DFT results

Within r2SCAN, Bi2Cu2O2SeTe(101) (space group P4mm, No. 99) (Bi termination above O) is found to have a work function of 3.6 eV.

Within r2SCAN, the Ca-Ag-In compound Ca3Ag2In (space group Cmmm, No. 65) is found to have an elastic stiffness constant C44 of 22.7 GPa, an elastic stiffness constant C55 of 25.9 GPa and an elastic stiffness constant C66 of 11.0 GPa.

Within HSE06, Se vacancy in rock-salt BaSe (space group Fm-3m) (remark: further charges may be stable) is found to have an E(2+/1+) - E_VBM of 1.59 eV, an E_CBM - E(2+/1+) of 1.22 eV, an E(1+/0) - E_VBM of 2.71 eV and a donor ionization energy (1+/0) of 0.10 eV.

AlCsGaO6Ta (space group I41/a, No. 88) was studied in HSE06, where its formation energy per atom equals -2.6 eV per atom.

Within r2SCAN+rVV10, a film of ZrSiSe(001) [P4/nmm] on SrSiO3(11-1) [C2/c] (remark: this method failed a lab check: work of separation) is found to have a work per unit area to separate the interface into two free surfaces of 0.54 J m-2.

lithium copper sulfide (Li14Cu2S9) (space group P-3, No. 147) was studied in r2SCAN, where its magnetic moment equals 0.1 Bohr magnetons per atom.

Within r2SCAN, F2Na2O8SiU2 (space group I41/amd, No. 141) is found to have an energy above hull (E_hull) of 0.0 meV atom⁻¹, a cohesive energy per atom of 5.98 eV per atom, a density ρ of 5.33 g/cm^3 and a formation enthalpy with spin-orbit coupling of -3.182 eV per atom.

CdF6He2Sn (space group Fm-3m, No. 225) was studied in PBEsol, where its lowest optical phonon frequency at Γ (imaginary shown as negative) equals -28.46 cm-1, its average ε_∞ equals 2.154, its long-wavelength index of refraction (isotropic average) equals 1.468 and its birefringence Δn (n_e − n_o) equals 0.000.

Within r2SCAN, the Y-Ir-Cu compound Y3Ir2Cu (space group Pnma, No. 62) is found to have a ⟨q_Bader⟩(Y) of 1.63 e, a ⟨q_Bader⟩(Ir) of -2.18 e and a ⟨q_Bader⟩(Cu) of -0.53 e.

Within r2SCAN, potassium beryllium scandium fluoride (KBe2ScF8) (space group C2/m, No. 12) is found to have a magnitude of C_Q(Be) of 0.581 MHz, a frequency of the uppermost Be NQR line of 0.291 MHz, an electric field gradient (EFG) V_zz at scandium nuclei of -1.53 ×10²¹ V/m², a quadrupole asymmetry parameter for scandium of 0.46, a magnitude of C_Q(Sc) of 8.13 MHz and a frequency of the uppermost Sc NQR line of 1.70 MHz.

Y5Ru2Sb (space group I4/mcm) was studied in r2SCAN, where its formation energy per atom equals -0.6 eV per atom.

Cu_Li in antifluorite lithium oxide was studied in r2SCAN with HSE06 band edges, where its no-phonon line energy for electron trapping by the defect in charge state +1 equals 4.80 eV, its lattice relaxation energy for electron capture by the +1 charge state equals 1.11 eV, its mean energy of the phonons coupled to electron capture by a center of charge +1 equals 79 meV, its lower limit on the Huang–Rhys factor for electron capture by a center of charge +1 equals 14.0, its classical CC-diagram barrier to nonradiative electron trapping by a defect of charge +1 equals 3.07 eV and its PL peak position for radiative electron capture by the +1 charge state equals 3.69 eV.

F-43m BeTe(110) on I-42d CuInS2(110) was studied in r2SCAN+rVV10, where its work per unit area to separate the interface into two free surfaces equals 1.33 J m-2, its closest atomic contact across the interface equals 2.07 angstrom and its potential step due to the interface dipole equals -0.0120 eV.

Within r2SCAN+rVV10, potassium thallium bromide (K3Tl2Br5) (space group C2/m, No. 12) is found to have an energy above hull (E_hull) of 72 meV atom⁻¹, a cohesive energy per atom of 2.99 eV per atom, a density ρ of 4.31 g/cm^3 and a formation enthalpy with spin-orbit coupling of -1.460 eV per atom.

Within HSE06, potassium yttrium tungstate(22-1) (space group C2/c, No. 15) (O termination above KWO, from the bulk band edges) is found to have a surface ionization energy of 7.9 eV.

Sc on Ta's site in wolframite-type ScTaO4 (space group P2/c) was studied in r2SCAN with HSE06 band edges (remark: further charges may be stable), where its E(3+/2+) - E_VBM equals 0.55 eV, its E_CBM - E(3+/2+) equals 5.25 eV, its E(2+/1-) - E_VBM equals 0.93 eV, its E_CBM - E(2+/1-) equals 4.88 eV, its E(1-/2-) - E_VBM equals 1.52 eV and its E_CBM - E(1-/2-) equals 4.28 eV.

Cs2Sc2USe6 (space group C2/m) was studied in r2SCAN+rVV10, where its magnitude of C_Q(Sc) equals 1.05 MHz and its frequency of the uppermost Sc NQR line equals 0.224 MHz.

Within TASK, Mn2GeI6 (space group P-31m) is found to have an orientationally averaged effective hole mass (harmonic average) of 1.246 m_0 and a maximum local spin moment of 4.516 μB.

thallium hexafluorogermanate(11-20) (space group P-3m1, No. 164) (8.7 Å film) was studied in HSE06, where its surface ionization energy equals 8.5 eV.

Within r2SCAN+rVV10, indium monotelluride (space group P-6m2, No. 187) (at 300 K) is found to have a median mean free path of heat carriers of 92 nm, a median group speed of heat-conducting phonon modes of 1.4 km/s and a median lifetime of the phonons responsible for heat conduction of 50 ps.

Within r2SCAN, CsCl-type GaRh (remark: without LO-TO splitting) is found to have an ω_max(Γ) of 190 cm-1.

In experiments on Bi2Se3 (R-3m), the volume is 28.38 Å³/atom (diffraction). Within HSE06+D3, paraguanajuatite (bismuth selenide) is found to have a mean atomic volume of 29 Å^3/atom.

Within HSE06, Cl_O (3-fold site) in strontium pyrotantalate (space group C2/m, No. 12) (1 in 21) (remark: doubtful: differences from other cells or methods may come from unequal k-meshes, smearings or other settings) is found to have a maximum local spin moment of 0.248 μB.

CmVS3 (space group Pnma, No. 62) was studied in r2SCAN, where its site-projected magnetic moment of curium equals 6.73 μB and its V atomic magnetic moment μ(V) equals -1.64 μB.